DFT results

crystal; symmetry; case; method; remark; result; experiment
SnSi7; P-43m; -; PBEsol; -; "shear modulus (Hill average) 51.99 GPa; Young's modulus (Hill average) 129.2 GPa; highest zone-centre vibration of the computed cell 475.1 cm⁻¹; energy of mixing from Sn and Si in the Fd-3m structure 72.30 meV/atom; Poisson's ratio (Hill average) 0.243; Vickers hardness (empirical estimate) 7.850 GPa"; -
Ta3N2; Cmcm, #63; -; r2SCAN; -; "density 15.34 g/cm³; energy above competing phases 311 meV/atom; cohesive energy 7.54 eV/atom; states at Fermi level 0.31 per eV per atom"; -
V; Im-3m; -; r2SCAN; doubtful; "electron-phonon coupling constant λ 2.123; electrons' mean free path at 300 K 1.253 nm"; electron–phonon coupling constant 0.6 (bcc)
calcium gallate; P2/c, #13; -; r2SCAN; -; volume 11.8 Å³ per atom; CaGa2O4 (P21/c): volume 13.29 Å³/atom (diffraction)
CdHgS2; Cm, #8; -; Stillinger-Weber (force field); -; volume 25.0 Å³ per atom; -
LaMn3Rh4O12; Im-3; -; PBE; -; "density 6.95 g/cm³; energy above competing phases 82 meV/atom; cohesive energy 5.22 eV/atom"; -
RbZnPS4; I-4; -; r2SCAN+rVV10; -; "density 2.90 g/cm³; energy above competing phases 22 meV/atom; cohesive energy 3.47 eV/atom"; -
FeAl4(PO4)5; P-1, #2; -; r2SCAN+rVV10; -; bulk modulus 19 GPa; -
CuZn; Cmmm, #65; -; r2SCAN; -; "density 8.60 g/cm³; energy above competing phases 12 meV/atom; cohesive energy 2.78 eV/atom; states at Fermi level 0.25 per eV per atom"; CuZn (zhanghengite, Pm-3m): density 8.32 g/cm³ (calculated from X-ray cell)
Sb2O3; P21/m; -; the Bethe-Salpeter equation (on r2SCAN's bands); -; "binding energy of the lowest singlet exciton by the Bethe-Salpeter equation 0.376 eV; height of the first bright exciton above the lowest singlet 0.000 meV; total oscillator strength of the first bright exciton 1.98 per nm³; best-polarised oscillator strength of the first bright exciton 5.9 per nm³; height of the lowest singlet exciton above the lowest triplet 305.5 meV"; -
GaAlGe2Te2; R3m, #160; -; r2SCAN, on the structure from HSE06, of the electrons alone, at long wavelengths; -; "refractive index in r2SCAN 2.958; birefringence in r2SCAN 0.755"; -
HgPdS2; C2/m, #12; -; r2SCAN; -; electronic permittivity by r2SCAN 10.40; -
CeFe4Pd11; C2/m, #12; -; PBE; -; "largest atomic moment 3.33 μB; magnetisation 0.00 T; size of the spin polarisation at Fermi level 0.0 %; lead of parallel spins over the best other order -6 meV per magnetic atom"; -
GaAl2AsSb2; Cm, #8; -; HSE06@PBE; -; calculated band gap 1.37 eV; -
ZnLa; Pm-3m, #221; in the MgLa lattice; r2SCAN; -; bulk modulus 23 GPa; -
LuBi2O4Br; P4/mmm, #123; -; PBE; -; "density 8.66 g/cm³; energy above competing phases -30 meV/atom; cohesive energy 4.83 eV/atom"; -
HB4O5F3; P2_1, #4; -; the Bethe-Salpeter equation (on r2SCAN's bands, from G0W0's gap); -; calculated photon energy of the first bright exciton (counted from G0W0's gap) 10.61 eV; -
BaHgSn; P6_3/mmc, #194; -; r2SCAN; -; formation energy -0.70 eV per atom; -
zinc-blende InP; F-43m; -0.75% biaxial strain in the (111) plane; HSE06@PBE; -; calculated band gap 1.36 eV; unstrained InP (cubic (-43m), F-43m): band gap 1.35 eV
C2NS2Cl3; P-1; -; r2SCAN+D4; -; "density 2.08 g/cm³; energy above competing phases 185 meV/atom"; -
CdPb2S2Se; I4/mmm, #139; in the MgPb2S2Se lattice; r2SCAN+rVV10; -; calculated smallest direct gap 1.161 eV; -
CsCl-type ScCu; -; -; PBEsol; -; "density of states within about 0.2 eV of the Fermi level 0.686 states/eV per atom; mean Fermi velocity 4.768 10⁵ m/s"; -
half-Heusler LiAlSn; -; -; r2SCAN; -; magnetic moment 0.00 μB per atom; -
MoS2; P63/mmc; -; LDA; -; formation energy -1.02 eV per atom; formation enthalpy -275 kJ/mol (298 K)